HSE12 predicts that IrSiGe (Pmn21) (remark: without LO-TO splitting) has an ω_max(Γ) of 460 cm^-1. revPBE+D3 predicts that perovskite TiYO3 (remark: without LO-TO splitting) has an ω_max(Γ) of 536 cm^-1. Measurements on it find a highest zone-centre phonon of 650 cm⁻¹ (single crystal, 80 K, polarized Raman scattering). r2SCAN meta-GGA gives Bi2Si2O7 (C2/m, no. 12) (remark: without LO-TO splitting) an ω_max(Γ) of 1050 cm^-1. PET-MAD-S 1.6 (machine-learned potential) predicts that ordered Sr1.75Ca0.25N (R3m, no. 160) (remark: without LO-TO splitting) has an ω_max(Γ) of 406 cm^-1.